DFT results

Within r²SCAN, hexagonal ordered Sc1.5In0.5N in #194 is found to have an average volume per atom of 15 Å³/atom. orthorhombic Ga4Al3N4P3 in #44 (uniaxial strain ∥ [010]: +3%) was studied in r²SCAN+rVV10, where its average volume per atom equals 15 Å³/atom. Within GGA-PBEsol, Rb2CdPbTe4 in P4/nbm is found to have an average volume per atom of 35 Å³/atom. Within r²SCAN, rhombohedral SnPd4Mg2Y in #166 is found to have an average volume per atom of 18 Å³/atom. BaZn2As2 in P-3m1 was studied in r²SCAN, where its average volume per atom equals 24 Å³/atom. Experimentally, BaZn2As2 (Pnma) has a volume of 23.19 Å³/atom (diffraction). rhombohedral CuCo3Nb2 in #166 (under biaxial strain of +1% in the (10-10) plane) was studied in r²SCAN, where its average volume per atom equals 13 Å³/atom. PdAu2 in C2/m was studied in GGA-PBEsol, where its average volume per atom equals 16 Å³/atom. Within PET-OMat-S (machine-learned potential), hexagonal AlV2N in #194 is found to have an average volume per atom of 12 Å³/atom. orthorhombic MoW6V in #65 was studied in r²SCAN, where its average volume per atom equals 16 Å³/atom. Within r²SCAN+rVV10, AuTl5Sb2 in R-3m is found to have an average volume per atom of 29 Å³/atom. Within MACE-MPA-0 (machine-learned potential), tetragonal HgMgGe2As4 in #82 is found to have an average volume per atom of 26 Å³/atom. orthorhombic Hg2MgSe3 in #44 was studied in r²SCAN+rVV10, where its average volume per atom equals 28 Å³/atom. trigonal In2Al4As3Bi3 in #156 was studied in DFT-LDA, where its average volume per atom equals 29 Å³/atom. Within SG4, tetragonal In4AuCuSc6 in #139 is found to have an average volume per atom of 21 Å³/atom. Within GGA-PBEsol, monoclinic TaLu2KO6 in #12 is found to have an average volume per atom of 13 Å³/atom. tetragonal Ti3Se2 in #139 was studied in r²SCAN+D3(BJ), where its average volume per atom equals 18 Å³/atom. tetragonal Pd3Sc2Sm in #123 was studied in MACE-MPA-0 (machine-learned potential), where its average volume per atom equals 20 Å³/atom. monoclinic IrO2H5Cl6 in #15 was studied in r²SCAN+rVV10, where its average volume per atom equals 16 Å³/atom. Within r²SCAN, tetragonal Pt3NbY2Ge4 in #115 is found to have an average volume per atom of 19 Å³/atom. Within GGA-PBEsol, tetragonal AgTi2 in #139 is found to have an average volume per atom of 17 Å³/atom. Within r²SCAN, a random alloy of Cr1.5Fe0.5B in I4/mcm is found to have an average volume per atom of 9 Å³/atom. orthorhombic Ga4Ru3Sc in #51 was studied in r²SCAN, where its average volume per atom equals 15 Å³/atom. Within r²SCAN, orthorhombic In2AgLa in #63 is found to have an average volume per atom of 26 Å³/atom. rhombohedral HfOBr2 in #160 (under an applied pressure of 0.5 GPa) was studied in DFT-LDA, where its average volume per atom equals 19 Å³/atom. monoclinic ordered In0.5Al1.5O3 in #15 was studied in r²SCAN+rVV10, where its average volume per atom equals 10 Å³/atom. CuAgZn2 in P4/mmm was studied in r²SCAN, where its average volume per atom equals 14 Å³/atom. Within r²SCAN, tetragonal CdMoTi2 in #123 is found to have an average volume per atom of 17 Å³/atom. tetragonal Co2TaMg in #123 was studied in MACE-MPA-0 (machine-learned potential), where its average volume per atom equals 14 Å³/atom. W4Nb in P-1 was studied in r²SCAN+SOC, where its average volume per atom equals 16 Å³/atom. orthorhombic AuPdAgO4 in #74 was studied in r²SCAN, where its average volume per atom equals 13 Å³/atom. Within r²SCAN+U, rhombohedral CoZnF6 in #148 is found to have an average volume per atom of 11 Å³/atom. monoclinic BiAgF5 in #15 was studied in r²SCAN, where its average volume per atom equals 18 Å³/atom.